Calculated properties

[r2SCAN meta-GGA] PdAlSi (F-43m, cubic): net magnetic moment μ = 0.00 μ_B/atom
[at 0 K, the Pockels tensor] orthorhombic germanium(II) sulfide (Pnma, orthorhombic): largest component of the clamped Pockels tensor = 0.00 pm/V, maximum clamped n³r/ε (ε along the applied field) = 0.00 pm/V, clamped (n³r)_max = 0.0 pm/V
[DFT-LDA] face-centered cubic palladium, P = 15 GPa: V/N = 13.4 Å³ per atom [observed: Pd (Fm-3m) at ambient pressure: volume 14.71 Å³/atom (diffraction)]
[DFT (PBE)] Mn2Hf3O8 (C2/m, monoclinic): theoretical lowest direct bandgap = 2.16 eV
[r2SCAN meta-GGA] KYSiS4 (P21, monoclinic): net magnetic moment μ = 0.00 μ_B/atom
[DFT (PBEsol)] Ga2AlN3 (P3m1, trigonal), (0001) plane strained biaxially by -1% (remark: without LO-TO splitting): highest optical phonon frequency at Γ = 755 cm^-1
[r2SCAN meta-GGA] MgAgAlSb2 (P-4m2, tetragonal): V/N = 26.1 Å³ per atom
[DFT (PBEsol)] TaSiB2 (R-3m): lowest optical phonon frequency at Γ (imaginary shown as negative) = 145.2 cm^-1
[DFT-LDA] Al2PSb (P-4m2), +1.5% uniaxial strain along [001]: hole effective mass (harmonic mean over directions) = 0.233 mₑ, E(ε) − E(0) = 1.153 meV atom⁻¹, uniaxial tensile stress (negative in compression) = 1.054 GPa
[DFT (PBEsol)] antifluorite lithium sulphide, (111) plane strained biaxially by +2.4%: isotropic Poisson ratio (VRH) = 0.164, aggregate compressional wave velocity VP = 6.932 km/s, vt (polycrystal) = 4.397 km/s, Debye temperature ΘD from the average sound velocity = 575.6 K
[r2SCAN meta-GGA] trirutile lithium hexafluorogermanate: shear modulus of elasticity = 35 GPa, elastic modulus = 88 GPa
[r2SCAN+rVV10] NbTeCl3 (C2, monoclinic): calculated density = 3.67 g/cm³, decomposition energy (negative if stable) = 152 meV atom⁻¹, atomization energy per atom = 3.82 eV atom⁻¹
[r2SCAN+rVV10, from the optical spectrum] MgBeN (R-3m, rhombohedral): ħω_p (Drude) = 2.52 eV
[HSE06 hybrid DFT] CsRb2Bi (Fm-3m): theoretical band gap Eg = 0.93 eV
[LDA (VWN)] CdSnS2 (R3m, rhombohedral), free-standing 2D crystal, 2 layers thick: theoretical smallest direct gap = 0.539 eV
[PET-OMat-S (machine-learned potential)] periclase (magnesia), (110) plane strained biaxially by -1%: V/N = 9.5 Å³ per atom [observed: unstrained MgO (Fm-3m): volume 9.34 Å³/atom (300 K, diffraction)]